Computed values

r2SCAN run on Lu3Ni2 (C2/m) finished: volume = 20.6 Å³/atom
r2SCAN run on gallium monoxide (Immm, no. 71) finished: volume = 13.5 Å³/atom
HSE06 run on Ge1 O6 Ti1 Zn2 (R3, no. 146) finished: volume = 9.8 Å³/atom
r²SCAN+rVV10 run on cesium platinum iodide (Fm-3m, no. 225) finished: volume = 40.4 Å³/atom; vs expt.: volume 38.59 Å³/atom (diffraction)
r²SCAN+rVV10 run on CsK2TeF (P4/mmm) finished: volume = 32.4 Å³/atom
HSE06 run on Al2 As2 Ga3 In1 Sb4 (P1, no. 1), +1% uniaxial strain along [010] finished: volume = 28.0 Å³/atom
HSE06 run on Nb15 Ti1 (Pm-3m, no. 221), +2.4% biaxial strain in the (110) plane finished: volume = 17.8 Å³/atom
r²SCAN0 run on B2 Ba2 Hg1 O6 (C2/m, no. 12) finished: volume = 13.9 Å³/atom
r²SCAN+rVV10 run on C36 Cl32 Co3 Ni4 V9 (P1, no. 1) finished: volume = 16.3 Å³/atom
HSE06 run on lead(II) oxide (P4/nmm, no. 129) finished: volume = 22.3 Å³/atom; vs expt.: volume 19.63 Å³/atom (78 K, diffraction)
r2SCAN run on C3 Ga2 Zr5 (R-3m, no. 166) finished: volume = 16.2 Å³/atom
r2SCAN run on dicobalt boride (Fddd, no. 70) finished: volume = 8.6 Å³/atom; vs expt.: Co2B (I4/mcm): volume 8.85 Å³/atom (diffraction)
r2SCAN run on Mg7 Y1 Zr2 (P-6m2, no. 187) finished: volume = 23.4 Å³/atom
PBEsol run on wurtzite cadmium oxide (P63mc, no. 186), started as Cmc21 finished: volume = 16.3 Å³/atom; vs expt.: CdO (Fm-3m): volume 12.95 Å³/atom (diffraction)
r2SCAN run on Au1 Li3 Mg2 O6 (C2/m, no. 12) finished: volume = 9.4 Å³/atom
r2SCAN run on Ti4B2C3 (P-3m1), no spin finished: volume = 9.6 Å³/atom